Calculated properties

Task: estimate the r²SCAN result for CCuNSe (P6_3mc, No. 186).
Answer: calculated E_g 2.17 eV

Q: What does PBEsol give for rock-salt CdSe (at 1 GPa)?
A: The calculated E_g is 0.00 eV.
As measured, CdSe (phase not stated) at ambient pressure has a band gap of 1.7 eV (bulk macrocrystals).

Task: estimate the r²SCAN result for Cl2F7Rb (P-1, No. 2).
Answer: calculated E_g 3.34 eV

Q: What does HSE06 give for BaCa2H14Ti2 (I4/mmm, No. 139)?
A: The calculated E_g is 2.30 eV.

Q: What does r²SCAN give for AlCaZn (Pnma, No. 62)?
A: The calculated E_g is 0.00 eV.

Q: What does HSE06 give for AgAu2FrK2Sb2 (C2/m, No. 12)?
A: The calculated E_g is 1.39 eV.

Q: What does HSE06 give for Rb2Se3U (C2/m, No. 12)?
A: The calculated E_g is 2.39 eV.

Task: estimate the HSE06 result for A15 Cr3Pt (Pm-3n, No. 223).
Answer: calculated E_g 0.00 eV

Task: estimate the r²SCAN result for MgCl2 (Pnnm).
Answer: calculated E_g 5.72 eV
When MgCl2 (R-3m) is measured, the band gap is 7.5 eV (estimated from Cl K X-ray emission and absorption spectra).

Task: estimate the HSE06 result for LiTaO2 (P63/mmc).
Answer: calculated E_g 2.73 eV

Q: What does HSE06 give for CrH4Li (I4_1/amd, No. 141)?
A: The calculated E_g is 0.00 eV.

Q: What does PBEsol give for Ga2HfSi4Ti3 (Cm, No. 8)?
A: The calculated E_g is 0.00 eV.

Task: estimate the AM05 result for NH6AsO4 (I-42d).
Answer: calculated E_g 4.54 eV

Task: estimate the r²SCAN result for CoFeGeZn (I-4m2, No. 119).
Answer: calculated E_g 0.00 eV

Task: estimate the HSE06 result for Zn4HgO5 (I4/m) (remark: doubtful).
Answer: calculated E_g 0.85 eV

Q: What does r²SCAN give for CaLuMn4Si4 (P4/mmm, No. 123)?
A: The calculated E_g is 0.00 eV.

Task: estimate the HSE06 result for the (110) surface of VSnS4 (Imma) (7.4 Å film).
Answer: calculated E_g 0.00 eV

Q: What does HSE06 give for La5RuTe4 (I4/m, No. 87)?
A: The calculated E_g is 0.00 eV.

Task: estimate the SCAN result for Ta5V2 (R-3m, No. 166).
Answer: calculated E_g 0.00 eV

Task: estimate the B1WC result for wurtzite-derived N3PZn2 (-1% biaxial strain in the (010) plane).
Answer: calculated E_g 4.14 eV
In experiments on unstrained N3PZn2 (Cmc21), the band gap is 3.7 eV (powder, diffuse reflectance).

Task: estimate the HSE06 result for AgAlSe4Si (I-4, No. 82).
Answer: calculated E_g 3.15 eV

Task: estimate the HSE06 result for BrLaSi (P-3m1, No. 164).
Answer: calculated E_g 0.00 eV

Q: What does HSE06 give for InTi5 (P-62m, No. 189) (+1% biaxial strain in the (0001) plane)?
A: The calculated E_g is 0.00 eV.

Q: What does HISS give for As2BaPt2 (I4/mmm, No. 139)?
A: The calculated E_g is 0.00 eV.